| Crystal | Space group | measured | Functional | Result |
|---|---|---|---|---|
| HfZr$_6$Ti$_2$ | P6/mmm, No. 191 | - | r2SCAN | shear modulus 55.6 GPa; Young's modulus 141 GPa; Poisson ratio 0.27; volumetric mass density 7.07 g/cm3; bulk modulus 102 GPa; universal anisotropy 0.45 |
| CuFeO$_3$ | R$\bar{3}$, No. 148 | - | r2SCAN+U | shear modulus 92.0 GPa; Young's modulus 241 GPa; Poisson ratio 0.31; volumetric mass density 5.70 g/cm3; bulk modulus 208 GPa; universal anisotropy 0.04 |
| CaZr$_2$IrO$_8$ | Cmmm, No. 65 | - | r2SCAN | shear modulus 74.8 GPa; Young's modulus 198 GPa; Poisson ratio 0.32; volumetric mass density 5.89 g/cm3; bulk modulus 183 GPa; universal anisotropy 2.3 |
| BaAg$_2$BSe$_4$ | I$\bar{4}$2m, No. 121 | - | r2SCAN | shear modulus 20.5 GPa; Young's modulus 54.6 GPa; Poisson ratio 0.33; volumetric mass density 5.98 g/cm3; bulk modulus 50.0 GPa; universal anisotropy 0.50 |
| Ca$_2$LaAg$_6$ | P6/mmm, No. 191 | - | r2SCAN | shear modulus 15.8 GPa; Young's modulus 42.9 GPa; Poisson ratio 0.36; volumetric mass density 6.69 g/cm3; bulk modulus 41.5 GPa; universal anisotropy 0.84 |
| MgHfRh4Zn2 | P4/mmm | - | r2SCAN | shear modulus 79.0 GPa; Young's modulus 206 GPa; Poisson ratio 0.31; volumetric mass density 10.7 g/cm3; bulk modulus 177 GPa; universal anisotropy 0.25 |
| Sc$_6$PdIn$_5$ | Cmmm, No. 65 | - | r2SCAN | shear modulus 31.9 GPa; Young's modulus 84.3 GPa; Poisson ratio 0.32; volumetric mass density 6.12 g/cm3; bulk modulus 76.8 GPa; universal anisotropy 2.4 |
| CuPtTe$_4$ | P2/m, No. 10 | - | r2SCAN+rVV10 | shear modulus 30 GPa; Young's modulus 77 GPa |
| BiSn$_5$Te$_4$ | I4/mmm, No. 139 | - | r2SCAN+rVV10 | shear modulus 26.9 GPa; Young's modulus 67.9 GPa; Poisson ratio 0.26; volumetric mass density 6.94 g/cm3; bulk modulus 47.8 GPa; universal anisotropy 2.9 |
| Au3Sb2F18 | P21/c | - | r2SCAN+rVV10 | shear modulus 10.8 GPa; Young's modulus 29.0 GPa; Poisson ratio 0.34; volumetric mass density 6.10 g/cm3; bulk modulus 28.9 GPa; universal anisotropy 1.9 |
| CsCl-type RbBr | Pm$\bar{3}$m, No. 221 | bulk modulus 16.3 GPa (extrapolated to zero pressure, where this structure is unstable, at 300 K, by x-ray diffraction under compression, on a polycrystal); RbBr (Fm-3m): shear modulus 6.5 GPa (298 K, Hill average of single-crystal elastic constants, ultrasonic), Young's modulus 17 GPa (polycrystal, 298 K), Poisson's ratio 0.296 (298 K, adiabatic, Hill average of single-crystal elastic constants, ultrasonic); RbBr (cubic, Fm-3m): density 3.35 g/cm³ (298 K) | r2SCAN+rVV10 | shear modulus 12.0 GPa; Young's modulus 29.9 GPa; Poisson ratio 0.25; volumetric mass density 4.06 g/cm3; bulk modulus 19.7 GPa; universal anisotropy 0.24 |
| CuMn$_2$(PO$_4$)$_3$ | P$\bar{1}$, No. 2 | - | r2SCAN+U | shear modulus 47 GPa; Young's modulus 119 GPa |
| WCoPt | Imm2 | - | r2SCAN | shear modulus 125 GPa; Young's modulus 325 GPa |
| Ruddlesden-Popper Sr$_4$Ru$_3$O$_{10}$ | I4/mmm, No. 139 | - | r2SCAN | shear modulus 87.7 GPa; Young's modulus 224 GPa; Poisson ratio 0.27; volumetric mass density 6.19 g/cm3; universal anisotropy 0.42 |
| EuAuCd | Pnma, No. 62 | - | r2SCAN | shear modulus 22.3 GPa; Young's modulus 59.4 GPa; Poisson ratio 0.33; volumetric mass density 10.3 g/cm3; bulk modulus 58.1 GPa; universal anisotropy 0.39 |
| Cd2ZnBr6 | P-31m | - | r2SCAN | shear modulus 7 GPa; Young's modulus 18 GPa |
| Ac3Pt5 | P-62m | - | r2SCAN | shear modulus 31 GPa; Young's modulus 83 GPa |
| LuBiO$_3$ | Pnma, No. 62 | - | r2SCAN | shear modulus 65.7 GPa; Young's modulus 170 GPa; Poisson ratio 0.29; volumetric mass density 9.96 g/cm3; bulk modulus 136 GPa; universal anisotropy 0.06 |
| HoTe3 | Cmcm | - | r2SCAN+rVV10 | shear modulus 25.0 GPa; Young's modulus 63.8 GPa; Poisson ratio 0.27; volumetric mass density 7.69 g/cm3; bulk modulus 41.9 GPa; universal anisotropy 2.1 |
| panichiite ((NH$_4$)$_2$SnCl$_6$) | - | shear modulus 8.5 GPa (292 K, Hill average of single-crystal elastic constants), Young's modulus 21.2 GPa (292 K, Hill average of single-crystal elastic constants), Poisson's ratio 0.24 (292 K, Hill average of single-crystal elastic constants), density 2.4 g/cm³ (cubic, single crystal, 292 K), bulk modulus 13.6 GPa (single crystal, 292 K, from single-crystal elastic constants) | r2SCAN+rVV10 | shear modulus 6.9 GPa; Young's modulus 18.2 GPa; Poisson ratio 0.32; volumetric mass density 2.40 g/cm3; bulk modulus 17.0 GPa; universal anisotropy 0.38 |
| β-Li$_5$AlO$_4$ | - | Li5AlO4 (phase not stated): density 2.22 g/cm³ | r2SCAN | shear modulus 56.2 GPa; Young's modulus 139 GPa; Poisson ratio 0.24; volumetric mass density 2.27 g/cm3; bulk modulus 87.5 GPa; universal anisotropy 0.14 |
| Sc$_3$Cu$_2$Zn | P4/mmm, No. 123 | - | r2SCAN | shear modulus 45.9 GPa; Young's modulus 118 GPa; Poisson ratio 0.28; volumetric mass density 5.19 g/cm3; bulk modulus 90.9 GPa; universal anisotropy 0.60 |
| Ba$_3$SnP$_4$ | Pnma, No. 62 | - | r2SCAN+rVV10 | shear modulus 23.9 GPa; Young's modulus 59.6 GPa; Poisson ratio 0.25; volumetric mass density 4.63 g/cm3; bulk modulus 38.8 GPa; universal anisotropy 0.19 |
| La2GaAl2 | C2/m | - | r2SCAN | shear modulus 29.9 GPa; Young's modulus 74.6 GPa; Poisson ratio 0.25; volumetric mass density 5.07 g/cm3; bulk modulus 44.9 GPa; universal anisotropy 2.3 |
| Mg$_3$Zr$_8$N$_{11}$ | R$\bar{3}$m, No. 166 | - | r2SCAN | shear modulus 142 GPa; Young's modulus 350 GPa |
| La$_2$Pt$_3$ZnSi$_4$ | P$\bar{4}$m2, No. 115 | - | r2SCAN | shear modulus 64 GPa; Young's modulus 167 GPa |
| Fe$_2$Pt$_3$Al | Cmmm, No. 65 | - | r2SCAN | shear modulus 92 GPa; Young's modulus 242 GPa |
| low clinoenstatite MgSiO$_3$ | - | MgSiO3 (Ca-poor pyroxene): shear modulus 76 GPa; MgSiO3 (phase not stated): Young's modulus 90 GPa (ceramic) | r2SCAN | shear modulus 79 GPa; Young's modulus 192 GPa |
| Hf$_2$TiO$_3$ | P$\bar{6}$2m, No. 189 | - | r2SCAN+rVV10 | shear modulus 144 GPa; Young's modulus 359 GPa |
| Cu$_2$Ga$_2$Te$_3$Se | C2, No. 5 | - | r2SCAN+rVV10 | shear modulus 29.1 GPa; Young's modulus 75.2 GPa; Poisson ratio 0.29; volumetric mass density 5.93 g/cm3; bulk modulus 61.0 GPa; universal anisotropy 0.73 |
| LiTa$_2$N$_3$ | P3$_1$12, No. 151 | - | r2SCAN | shear modulus 180 GPa; Young's modulus 443 GPa |
| IrO3 | P6322 | - | r2SCAN | shear modulus 119 GPa; Young's modulus 298 GPa |